VFeCoGa in F$\bar{4}$3m, cubic by PBEsol+DMFT -> calculated band gap E$_{g}$ 0.0 eV
MgTlBiCl6 in P312, +1.2% biaxial strain in the (11-20) plane by RS-DDH -> calculated band gap E$_{g}$ 5.6 eV
Ag$_{4}$TiS$_{4}$ in I$\bar{4}$2m, tetragonal by r2SCAN -> calculated band gap E$_{g}$ 1.4 eV
BaAgAuS$_{2}$ in Cmme, orthorhombic by HSE06 -> calculated band gap E$_{g}$ 1.6 eV
InAuI$_{2}$ in C2/m, monoclinic, uniaxial [100] strain of +0.5% by PBEsol+D3(BJ)+SOC -> calculated band gap E$_{g}$ 0.3 eV
SrReF6 in Fm-3m by PBEsol -> calculated band gap E$_{g}$ 1.6 eV
ZrF$_{4}$ in P2$_{1}$/c, monoclinic by GW (G0W0@r²SCAN) -> calculated band gap E$_{g}$ 9.6 eV
wulfenite (PbMoO4) in I41/a, on the r2SCAN structure by G0W0@HSE06 -> calculated band gap E$_{g}$ 4.6 eV
orthorhombic YInO$_{3}$ by GW (G0W0@r²SCAN) -> calculated band gap E$_{g}$ 4.7 eV [expt.: YInO3 (P63cm): band gap = 3.8 eV (powder, diffuse reflectance edge)]
CaScZn4 in Pmmm, -1% biaxial strain in the (001) plane by HSE06 -> calculated band gap E$_{g}$ 0.0 eV
NaMgTeI in P3m1, trigonal by HSE06 -> calculated band gap E$_{g}$ 3.4 eV
Ca$_{4}$HgTe$_{4}$S in Immm, orthorhombic by r2SCAN -> calculated band gap E$_{g}$ 0.5 eV